When the neptunium plutonium oxide Np2PuO6 in Immm is calculated with r2SCAN, the cohesion energy is 6.88 eV atom⁻¹, the density is 11.32 g/cm^3 and the formation energy with SOC is -3.662 eV atom⁻¹.
We ran RPBE on the (11-1) facet of vanadium sulfide V5S8 in C2/m (remark: on (11−1), next to V) and found that its dissociative adsorption barrier of gas-phase CO2 (RPBE) is 2.01 eV, its E_ads(dissociated CO2, adjacent fragments, RPBE) is 0.66 eV and its CO2 dissociation TS energy (RPBE) is 2.01 eV.
We ran r2SCAN+rVV10 shifted to the HSE06 gap on C8H2Cl2N2O2 in Pnma and found that its static refractive index n(0) is 1.89, its clamped-ion dielectric permittivity ε(∞) is 3.57, its n at 589 nm is 2.01, its zero-frequency electronic birefringence Δn(0) is 0.610, its 589 nm birefringence is 0.770 and its constringence is 7.4.
We ran r2SCAN with HSE06 band edges on an O vacancy in AgHfO(AsO4) in C2/c (4e site (0, 0.07, 0.25), in equilibrium with the decomposition products of the host) (remark: further charges may be stable; The perfect crystal gains by a distortion that a defect or a carrier set off in another calculation, so it is probably unstable at 0 K, and these numbers are for the undistorted form) and found that its formation energy (E_F = E_g/2) is 2.84 eV.
We ran r2SCAN on Ru2CrGe in Fm-3m and found that its distance to the convex hull is 0.0 meV atom⁻¹, its cohesion energy is 5.29 eV atom⁻¹ and its density is 10.23 g/cm^3.
We ran r2SCAN on the Pd-Au-Cu compound Pd2AuCu2 in Cmcm (remark: doubtful: the cell and its end members may not have kept one structure) and found that its alloy formation enthalpy from the I4/mmm parent compounds Au3Cu2 and Pd3Cu2 is -51.77 meV atom⁻¹.
We ran r2SCAN on Y3AgO6 in P-1 (at 600 K) and found that its single-grain lattice thermal conductivity κ_l (a axis, 100 nm grain) is 3.3 W m⁻¹ K⁻¹, its phonon thermal conductivity in the b direction inside one 100 nm grain is 3.7 W m⁻¹ K⁻¹ and its grain-interior phonon thermal conductivity parallel to c at 100 nm grain size is 3.0 W m⁻¹ K⁻¹.
When C at the O position in amorphous In40O60 (mean of the individual site values) is calculated with HSE06 (remark: this method missed its lab check; a learned potential made the glass; only 3 of 6 sites gave a value), the vertical level position in the gap measured from E_V, charge change 0 to +1 is 1.33 eV, the vertical CTL (0 → +1) depth from the CBM is 0.74 eV, the vertical level position in the gap measured from E_V, charge change -1 to 0 is 1.15 eV and the vertical CTL (-1 → 0) depth from the CBM is 0.99 eV.
When Ca2MgSbAs in Cmc21 is calculated with r2SCAN+rVV10 (remark: without LO-TO splitting), the highest phonon wavenumber at q = 0 (without LO–TO splitting) is 285 cm⁻¹.
We ran r2SCAN on the Zr-Nb-Cu compound ZrNbCu in P4/nmm (remark: metallic, and in good metals electrons carry most of the heat) and found that its bulk/shear modulus ratio is 2.81, its longitudinal elastic wave velocity (v_l) is 5.06 km/s, its shear-wave speed c_s is 2.48 km/s, its mean sound speed is 2.79 km/s, its Debye characteristic temperature is 320 K and its κ_L,min is 0.83 W m⁻¹ K⁻¹.
When the La-Ag-Au-Al compound La2AgAu4Al3 in P-4m2 is calculated with r2SCAN, the CIELAB lightness L* is 81, the a* is -2, the b* is 9 and the chroma C* is 9.
When CuS2O7 in P-1 is calculated with r2SCAN+U, the average atomic basin volume of copper from Bader analysis is 9.0 Å^3, the average atomic basin volume of sulfur from Bader analysis is 3.7 Å^3 and the average atomic basin volume of oxygen from Bader analysis is 15.6 Å^3.
We ran r2SCAN+U on the titanium tantalum vanadium oxide TiTaVO6 in P42nm and found that its formation energy is -3.07 eV atom⁻¹.
When the mercury gold selenide HgAu2Se2 in C2/m is calculated with HSE06, the computed band gap is 2.06 eV.
When holes in C4H6N11NaO2 in C2/c is calculated with HSE06 + spin-orbit coupling, the largest ratio of power factor to scattering time at 300 K is 5.6 ×10¹⁰ W/(m K² s), the largest ratio of power factor to scattering time at 600 K is 9.2 ×10¹⁰ W/(m K² s) and the largest ratio of power factor to scattering time at 900 K is 11 ×10¹⁰ W/(m K² s).
When ordered Mg0.25Cd0.75S0.25Te0.75 in Pm is calculated with PBEsol, the formation energy is -0.55 eV atom⁻¹.
We ran r2SCAN on BaMg2F6 in P4/mmm (at 300 K) and found that its lattice component of thermal conductivity (κ_l) is 3.8 W m⁻¹ K⁻¹, its lattice thermal conductivity κ_pure of isotopically pure material is 3.8 W m⁻¹ K⁻¹, its lattice thermal conductivity including grain-boundary scattering (100 nm grains) is 2.8 W m⁻¹ K⁻¹, its lattice contribution to the thermal diffusivity is 1.6 mm²/s, its constant-volume volumetric heat capacity ρc_v is 2.45 MJ/(m³ K) and its heat-capacity-weighted mean anharmonic linewidth relative to frequency (%) is 5.0.
When Li2CeSe3 in C2/m is calculated with r2SCAN, the Ce 5d electron count per atom (filled states) is 2.2, the Ce 4f electron count per atom (filled states) is 1.0, the Ce 4f-band center vs. VBM (occupied states) is -0.56 eV, the Se 4p electron count per atom (filled states) is 4.7 and the Se 4p-band center vs. VBM (occupied states) is -1.35 eV.
We ran SevenNet-0 (machine-learned potential) on the Pd-Au-Ag-In compound PdAuAgIn in I-4m2 ((100)-plane biaxial strain: -3.6%, cell clamped out of plane) and found that its lowest Γ-point phonon frequency excluding acoustic modes (imaginary reported as negative) is 91.72 cm⁻¹.
We ran r2SCAN on the La-Zn-In compound La12Zn5In in Immm and found that its 5d-projected local density of states at the Fermi level per eV per lanthanum atom is 1.08, its 4f-projected local density of states at the Fermi level per eV per lanthanum atom is 0.11, its 3d-projected local density of states at the Fermi level per eV per zinc atom is 0.016, its 5s-projected local density of states at the Fermi level per eV per indium atom is 0.032 and its 5p-projected local density of states at the Fermi level per eV per indium atom is 0.60.
We ran r2SCAN+rVV10 on K6HBr3Cl2 in C2/m and found that its hole effective mass at 14° from the normal to the ab plane is 14 m_e, its hole effective mass along the b axis is 41 m_e and its effective hole mass along a direction 14° from the a axis is 45 m_e.
We ran SCAN on B1 LiBr and found that its polycrystalline shear modulus G is 20.0 GPa, its polycrystalline elastic modulus E is 48.9 GPa, its isotropic transverse contraction ratio is 0.221, its C11 is 52.3 GPa, its C12 is 17.7 GPa and its C13 is 17.7 GPa. As measured, LiBr (Fm-3m) has a shear modulus of 15.02 GPa (NaCl structure, polycrystal, 298 K, Voigt-Reuss-Hill average of single-crystal constants, from single-crystal elastic constants), a Young's modulus of 37.67 GPa (NaCl structure, polycrystal, 298 K, Voigt-Reuss-Hill average of single-crystal constants, from single-crystal elastic constants), a Poisson's ratio of 0.256 (298 K, isotropic value quoted from compiled elastic data), a C11 of 39.4 GPa (single crystal, 298 K) and a C12 of 18.8 GPa (single crystal, 298 K).
When D022 VPt3 in I4/mmm (-2.4% equibiaxial strain in (001)) is calculated with r2SCAN, the total magnetic moment per atom is 0.25 μB/atom. Experimentally, unstrained VPt3 (I4/mmm) has a saturation moment per atom of 0.025 μB (4.2 K, high-field magnetization to 150 kOe).
We ran r2SCAN on amorphous Si56N44 (mass density 2.384 g cm⁻³) (remark: a learned potential made the glass) and found that its ε(0) is 8.849.
When the La-Y-Cu-Ga compound LaYCuGa in F-43m is calculated with r2SCAN, the ε′(633 nm) is -1.1 and the imaginary permittivity ε″ at 633 nm is 17.
When the strontium copper fluoride SrCuF4 in Cmc21 is calculated with r2SCAN, the bulk/shear modulus ratio is 2.81, the longitudinal elastic wave velocity (v_l) is 4.84 km/s, the shear-wave speed c_s is 2.38 km/s, the mean sound speed is 2.67 km/s, the Debye characteristic temperature is 333 K and the κ_L,min is 0.94 W m⁻¹ K⁻¹.
When the TiS2–BiOI monolayer interface is calculated with r2SCAN+rVV10 with HSE06 band edges (remark: this method failed a lab check: a barrier's change between two contacts, against spectra), the p-type Schottky barrier is 1.03 eV.
We ran r2SCAN+rVV10 on IBrCl5 in C2 and found that its shortest I–Cl bond length is 2.35 Å and its shortest Br–Cl bond length is 2.39 Å.
We ran r2SCAN+U+rVV10 shifted to the HSE06 gap on the lead vanadium chloride Pb2VCl6 in R-3 and found that its computed absorption onset energy minus bandgap is 0.54 eV, its direct optical absorption onset E_onset at 10 μm⁻¹ is 5.17 eV, its α_dir(589 nm) is 0.00 per μm and its ideal solar cell efficiency for a 0.5 μm thick absorber with direct absorption only is 5.0 %.
We ran r2SCAN+D3(BJ) on the (110) facet of Sc-Ag-Cu compound Sc4AgCu in P4/mmm (6.9 Å thick film) and found that its surface formation energy is 1.50 J/m².
We ran r2SCAN on AgTeO4 in Pca21 and found that its formation energy is -0.71 eV atom⁻¹.
We ran r2SCAN on the (10-11) Cu6Zn3As4S12 surface in R3 (terminated by S over Cu and Zn, from the bulk band edges) and found that its surface electron affinity χ is 4.98 eV.